Calculated properties

Formula, Symmetry, System, experiment, Functional, Remark, Result
Tl/AlSb(110) Schottky junction, -, -, -, r²SCAN with HSE06 band edges, this method failed a lab check: a barrier's change between two contacts on one III–V crystal; this method failed a lab check: a barrier's change between two nitrides or other such compounds on Si or Ge, ΦBn 1.17 eV; ΦBp 0.41 eV
crystalline Hf3MoN4/a-HfO2 interface, -, -, -, r²SCAN with HSE06 band edges, a learned potential made the glass; doubtful, ΦBp 4.485 eV
MnPd9Au2, "P4/mmm, No. 123", -, -, BEEF-vdW, -, DOS within ~0.4 eV of EF 1.099 states/eV per atom; spin polarization near the Fermi level -4.67 %; largest on-site spin moment 4.057 μB
EuCuAs, "P63/mmc, No. 194", -, "band gap 0 eV (hexagonal BeZrSi-type, metallic, no gap)", HSE06, -, calculated band gap 0.00 eV
Cs3PdPb4, Pmmn, -, -, r²SCAN+DMFT at 600 K with a fixed double counting, -, magnetic-ion share of the DMFT DOS at the gap edge where that share is smaller (0 if gapless or if a wide band sets the gap) 0.00 %
NaLiMoBr6, "P-31c, No. 163", -, -, r²SCAN+U+rVV10, -, E_hull 56 meV per atom; density 4.11 g/cm3
TaCo3Si5, "I-4m2, No. 119", -, -, r²SCAN+rVV10, -, DOS within ~0.2 eV of EF 0.284 states/eV per atom
ZnGa2SeS3, "P1, No. 1", -, -, r²SCAN + spin-orbit coupling, -, ΔSO 0.16 eV; magnitude of the valence-band spin splitting 0.00 meV; valence-band spin-splitting coefficient α 0.10 eV Å; magnitude of the conduction-band spin splitting 0.00 meV; spin-splitting strength α in the conduction band 0.10 eV Å
BaRh3Ga2, "P6/mmm, No. 191", -, -, r2SCAN, -, plasma energy ħω_p along a 3.6 eV; ωp (E ∥ c) 7.5 eV
TiMo2Al9, Fmmm, -, -, HISS, -, bulk modulus 146 GPa
Mn(CO3)2, P21/c, at 300 K, -, r²SCAN+U, -, lattice thermal conductivity along the a axis within a single 100 nm grain 9.7 W m-1 K-1; b-axis lattice thermal conductivity of a single 100 nm grain 2.7 W m-1 K-1; lattice thermal conductivity along the c axis within a single 100 nm grain 7.0 W m-1 K-1
TaO2F, Imma, -, -, r²SCAN + spin-orbit coupling, -, magnitude of the valence-band spin splitting 0.00 meV; valence-band spin-splitting coefficient α 0.00 eV Å; conduction-band spin-orbit splitting ΔSO 0.48 eV; magnitude of the conduction-band spin splitting 0.00 meV; spin-splitting strength α in the conduction band 0.00 eV Å
Sr3Lu4O9, "R3, No. 146", -, -, r2SCAN, -, E_hull 53 meV per atom; E_coh per atom 6.52 eV atom⁻¹; density 7.50 g/cm3
La3Pd2Ge4, C2/m, -, -, r2SCAN, -, CIELAB lightness 71; a* coordinate in CIELAB color space 2; yellowness (b*) -1; C* (CIELAB color) 2
IrSbTe, "P21/c, No. 14", -, -, r2SCAN, -, ΔHf -0.48 eV atom⁻¹
HfAgGe, "I4/mmm, No. 139", -, -, r2SCAN, -, CIELAB lightness 75; a* coordinate in CIELAB color space 2; yellowness (b*) 5; C* (CIELAB color) 5